Calculated properties

PBEsol gives Pb5 S5 Se1 Sn1 [P3m1, No. 156] (ε_biax = +3.6% in the (0001) plane, all other strains zero) (remark: doubtful: a control may not isolate what it is meant to, or may not be quite as described) a calculated direct band gap of 0.306 eV.
HSE06 predicts that PbBi₂O₄ (lead bismuth oxide) [R3̄m, No. 166] has a calculated direct band gap of 2.912 eV.
HSE06 predicts that KAsS2 [P-3m1] has a calculated direct band gap of 2.385 eV, a directionally averaged hole effective mass (harmonic mean) of 0.860 mₑ, an isotropic shear modulus μ (Hill approximation) of 30.19 GPa, a Young's modulus (Voigt–Reuss–Hill average) of 75.14 GPa, a stiffness matrix element C11 of 93.00 GPa and a stiffness matrix element C12 of 26.72 GPa.
DD-r2SCANH gives ZnS (zinc sulfide) [P3m1, No. 156] (ε_biax = -1.5% in the (101̄0) plane, all other strains zero) a calculated direct band gap of 4.042 eV. In the lab, unstrained ZnS (F-43m) shows a band gap of 3.7 eV (295 K, optical transmission).
ωB97X gives C26H28N4O2 [P21/c] (at 1 GPa) a calculated direct band gap of 7.010 eV.
GW (G0W0@HSE06) predicts that Ga1 O4 P1 [P6₂22, No. 180] has a calculated direct band gap of 8.546 eV. As measured, Ga1 O4 P1 (P3121) has a band gap of 7.1 eV.
LDA (VWN) predicts that Rb₂NaIrF₆ (rubidium sodium iridium fluoride) [Fm3̄m, No. 225] has a calculated direct band gap of 2.063 eV.
r2SCAN+D3(BJ) predicts that an ultrathin sheet of InGa₃Se₄ (indium gallium selenide) [P2/m, No. 10] (number of layers: 2) has a calculated direct band gap of 1.856 eV.